{"formula": "Ta30Ir7Cu3", "sg": "Pmmm", "case": "compare: mixture", "xc": "DFT-LDA", "DFT-LDA atomic volume [Å³ per atom]": 16.23, "energy of formation ΔEf (DFT-LDA) [eV per atom]": -0.301}
{"formula": "V3CAs", "sg": "Cmcm, No. 63", "case": "compare: mixture", "xc": "DFT-LDA", "DFT-LDA atomic volume [Å³ per atom]": 11.44, "energy of formation ΔEf (DFT-LDA) [eV per atom]": -0.608, "observed": "volume = 12.21 Å³/atom (diffraction)"}